At the HSE06 with spin–orbit coupling level, electrons in AlNaO8Si3 in P-1 shows a Seebeck coefficient at 900 K (doping 1e+18 per cm³) of -544 μV/K, a Seebeck coefficient at 900 K (doping 1e+19 per cm³) of -348 μV/K and a Seebeck coefficient at 900 K (doping 1e+20 per cm³) of -163 μV/K.
At the PBEsol level, platinum(II) sulfide in P4_2/m (uniaxial strain ∥ [110]: -3%) shows a lowest optical phonon at the zone centre (negative if imaginary) of 70.88 cm⁻¹.
According to r²SCAN, LaAgW2O8 in C2/m has a formation energy of -2.5 eV/atom.
According to r²SCAN, MgO4Zn3 in Pmn2_1 has a vibrational free energy (50 K) of 63 meV/atom, a vibrational free energy (100 K) of 61 meV/atom, a vibrational free energy (200 K) of 52 meV/atom, a vibrational free energy (298 K) of 35 meV/atom, a vibrational free energy (600 K) of -54 meV/atom and a vibrational free energy (1000 K) of -228 meV/atom.
At the PBEsol level, Heusler GaNbRu2 in Fm-3m shows a density of states within about 0.2 eV of the Fermi level of 0.073 states/eV per atom, a Drude plasma energy (mean over directions) of 1.762 eV and a resistivity times mean free path, ρλ (mean over directions) of 79.48 10⁻¹⁶ Ω m².
According to r²SCAN, Pd3Zn in Pm-3m (-1.5% biaxial strain in the (001) plane) has a lowest optical phonon at the zone centre (negative if imaginary) of 129.4 cm⁻¹.
At the r²SCAN level, BaMg2ZnGa in I4mm shows a mean Bader basin volume (Ba) of 29.3 Å³, a mean Bader basin volume (Mg) of 10.6 Å³, a mean Bader basin volume (Zn) of 37.1 Å³ and a mean Bader basin volume (Ga) of 41.7 Å³.
At the HSE06 with spin-orbit coupling level, B3Ba5FO9 in Pnma (based on the r2SCAN crystal structure) shows a calculated band gap of 5.7 eV. In experiments on it, the optical gap is 5.3 eV (orthorhombic, Sr5(BO3)3F type, single crystal, 300 K, optical absorption).
According to NEVPT2, MgSnN2 in Pna21 has an energy of Co²⁺'s ⁴T1(F) band of 0.847 eV and an energy of Co²⁺'s ⁴T1(P) band of 2.38 eV.
According to r²SCAN+U, I6K3Pu in P2_1/c has a sizes of spin moments (with spin-orbit coupling, Pu) of 4.76 μB and a net spin moment (with spin-orbit coupling) of 4.86 μB per formula unit.
According to HSE06 with spin–orbit coupling, electrons in tetragonal YOF in P4/nmm has a Seebeck coefficient at 900 K (doping 1e+18 per cm³) of -559 μV/K, a Seebeck coefficient at 900 K (doping 1e+19 per cm³) of -362 μV/K and a Seebeck coefficient at 900 K (doping 1e+20 per cm³) of -176 μV/K.
According to r²SCAN+rVV10, Immm CsO(011) on P63/mmc MoTe2(0001) has a work of separation of 0.296 J/m², a shortest distance across of 3.77 Å and an interface dipole of -2.41 eV.
At the r²SCAN level, an InScZr2(116) slab in I4/mmm shows a surface energy of 1.6 J/m2.
At the r²SCAN+rVV10 level, rock-salt neptunium bismuthide shows a calculated band gap of 0.0 eV.
At the r²SCAN+rVV10 with HSE06 band edges level, a substitutional N impurity at the Se site in CsGaSe3 in P2_1/c (reduced coordinates (0.05, 0.68, 0.86), position 4e) shows a zero phonon line (hole capture at charge -1) of 1.62 eV and a classical barrier to nonradiative capture (hole capture at charge -1) of 0.04 eV.
At the r²SCAN level, Ag4S8Te3 in R-3m shows a field gradient Vzz (Te) of 8.17 ×10²¹ V/m² and a field gradient's asymmetry (Te) of 0.22.
According to r²SCAN, Cu4GdSc in Pmma (1:1 superlattice) has a volume of 17 Å³/atom.
According to r²SCAN, a PaPd2Sn(100) slab in Fm-3m has a work function of 4.1 eV.
At the r²SCANh level, Ag23HgO32P7Pb in P1 shows a formation energy of -1.1 eV/atom.
At the r²SCAN level, La4Pd12Cu in Im-3m shows a unscreened plasma energy of free electrons of 3.69 eV, a lowest plasmon of 9.88 eV, a sunlight absorbed by an opaque piece of 52 %, a daylight through a 10 nm film of 22 % and a mean interband ε2 from 800 to 2500 nm of 12.
At the r²SCAN level, Ga3Mg5 in Fmmm shows a states at the Fermi level of 0.35 per eV per atom.
At the r²SCAN's bands fitted to HSE06's (with spin-orbit coupling) level, AsBePSn in Cc shows a band gap of the bands used, in HSE06 with spin-orbit coupling of 1.33 eV.
According to r²SCAN, K2HgCl4·H2O in Pbam has an elastic constant (C44) of 8.1 GPa, an elastic constant (C55) of 7.9 GPa and an elastic constant (C66) of 10.0 GPa.
According to r²SCAN+U, O12P3SnV2 in C2 has an effective density of valence states at 300 K of 8e+20 per cm³, a distance to the next valence band of its spin of 0.03 eV and a distance to the valence top of the other spin of 1.30 eV.
At the r²SCAN level, As2LaZn2 in P-3m1 shows a unscreened plasma energy of free electrons of 3.90 eV, a least unscreened plasma energy over polarisations of 1.37 eV, a lowest plasmon of 14.18 eV, a sunlight absorbed by an opaque piece of 56 %, a daylight through a 10 nm film of 32 % and a width of hyperbolic range of 0.60 eV.
According to r²SCAN, BLaPt2 in P6_222 has an electrons per atom (filled shells, B 2p) of 2.5 and a band centre from the Fermi level (filled shells, B 2p) of -4.35 eV.
At the r²SCAN level, Sc3Ir6Si5 in Pmmn shows a volume of 15 Å³/atom.
According to r²SCAN+rVV10, Ag2MnSSe3 in P2_1 has a volume of 22 Å³/atom.
At the HSE06 level, the (10-11) surface of β-MoSi2 in P6222 (ending in half a plane of Si over Si, from the bulk band edges) shows a surface ionization energy of 4.4 eV.
According to r²SCAN, C2Nb4PSn in P-6m2 has a states at the Fermi level of 0.43 per eV per atom.
At the HISS level, MgNi2Zn3 in P6/mmm shows a density of states within about 0.2 eV of the Fermi level of 0.358 states/eV per atom, a shear modulus (Hill average) of 46.17 GPa, a Young's modulus (Hill average) of 120.8 GPa, an elastic constant C11 of 148.0 GPa, an elastic constant C12 of 70.52 GPa and an elastic constant C13 of 76.89 GPa.
At the r²SCAN+U level, triclinic NaO6Si2Ti shows a mean Bader basin volume (Na) of 8.0 Å³, a mean Bader basin volume (Ti) of 8.1 Å³, a mean Bader basin volume (Si) of 2.8 Å³ and a mean Bader basin volume (O) of 14.8 Å³.